Simulation summary

VFe2Rh intermetallic [I4/mmm] | PBEsol+DMFT | γel 24.356 mJ/(mol K²)
Sc2Co4BCSi2 [Amm2] | PBEsol+DMFT | γel 12.74 mJ/(mol K²)
HfFe4Al8 [I4/mmm] | PBEsol+DMFT | γel 143.5 mJ/(mol K²)
TiAl3, (111) film, about 11 Å thick, with Co for the outermost Al | PBEsol+DMFT | γel 9.408 mJ/(mol K²)
MoN (molybdenum mononitride) [Pnma], -2.4% uniaxial strain parallel to [001] | PBEsol+DMFT | γel 2.062 mJ/(mol K²)
AuPd [P-6m2] | PBEsol+DMFT | γel 2.096 mJ/(mol K²)
Hf2CrZn intermetallic [P4/mmm], constrained to the Ti2CrZn lattice | PBEsol+DMFT | γel 10.080 mJ/(mol K²)
barium lead niobium oxide BaPbNb2O6 [Fm-3m], under 7.5 GPa | PBEsol+DMFT | γel 10.36 mJ/(mol K²)
Ta2RhAuCo2Cd2 [P-4m2], +2% isotropic strain within the (110) plane | PBEsol+DMFT | γel 31.232 mJ/(mol K²)
palladium germanide Pd2Ge [P6_3/mmc] | PBEsol+DMFT | γel 3.045 mJ/(mol K²)
L12 NbIr3 | PBEsol+DMFT | γel 3.412 mJ/(mol K²)
Sc3OsRuAu [I4/mmm] | PBEsol+DMFT (remark: doubtful: differences from other cells or methods may come from unequal k-meshes, smearings or other settings) | γel 5.136 mJ/(mol K²)
LaIrRhSnP [P4/nmm] | PBEsol+DMFT | γel 4.605 mJ/(mol K²)
RuO2 [P42/mnm] | PBEsol+DMFT | γel 13.557 mJ/(mol K²) [observed: Sommerfeld coefficient 5.13 mJ/(mol K²) (from 1.1 to 10 K, from the heat capacity, on a single crystal)]
MgLaNi2Bi2 intermetallic [P-3m1] | PBEsol+DMFT | γel 9.450 mJ/(mol K²)
La2Pd2Au3 intermetallic [C2/m] | PBEsol+DMFT | γel 6.657 mJ/(mol K²)